Calculated properties

AgPbTeF in P4/nmm, at 1.5 GPa by SevenNet-l3i5 (machine-learned potential) → volume 22.8 Å3/atom
C2H5CuINS in P31c by r2SCAN+rVV10 → volume 14.2 Å3/atom [lab value: volume = 14.87 Å³/atom (296 K, diffraction)]
Al5O13Ti3 in P-1 by BEEF-vdW → volume 9.7 Å3/atom
InLuScZn in I4/mmm by HSE06 → volume 21.9 Å3/atom
FeGa2Pt4Zn in P4/mmm by r2SCAN → volume 14.4 Å3/atom
EuLiO8W2 in P2/c by r2SCAN → volume 12.5 Å3/atom
Au2CuHfSc2Zn3 in Amm2 by r2SCAN → volume 17.3 Å3/atom
Si4TiV in F222 by MACE-MPA-0 (machine-learned potential) → volume 13.2 Å3/atom
Ca3Ga9Zn2 in Immm by r2SCAN → volume 19.1 Å3/atom
BiS2Sr4 in Cmcm by r2SCAN+rVV10 → volume 32.9 Å3/atom
Au2Ba4OS7Sr in Cm by HSE06 → volume 26.5 Å3/atom
rhombohedral NiO3Pr by r2SCAN+U → volume 11.2 Å3/atom [lab value: NiO3Pr (Pnma): volume = 11.12 Å³/atom (diffraction)]
BaAu3In in Cmcm by r2SCAN → volume 25.7 Å3/atom
IrMnTe4 in P-3m1 by r2SCAN → volume 26.1 Å3/atom
Ti6IrSn2 in P-62m by r2SCAN → volume 18.1 Å3/atom
AlAs2Ga2Sb5 in R3m by SCAN+rVV10 → volume 29.6 Å3/atom
MgHg2Cd2Te5 in R3m by r2SCAN+rVV10 → volume 34.4 Å3/atom
CaMg2In5 in I4/mmm by r2SCAN → volume 24.3 Å3/atom
HgSiS in Pmn21 by PET-OMAD-S (machine-learned potential) → volume 20.2 Å3/atom
LiCa2Nb3O10 in P21/c by r2SCAN → volume 12.7 Å3/atom
Ag2Cl6PbSr in R-3, under uniaxial strain of -0.75% in the [1-100] direction by r2SCAN → volume 29.3 Å3/atom
CaF6Sn in Fm-3m, at 4 gigapascals by PBEsol → volume 17.7 Å3/atom
AlCo2Rh2Ti2Zn in Fmm2 by SevenNet-l3i5 (machine-learned potential) → volume 13.5 Å3/atom
LaCo2Ga2 in I4/mmm by MACE-MPA-0 (machine-learned potential) → volume 17.8 Å3/atom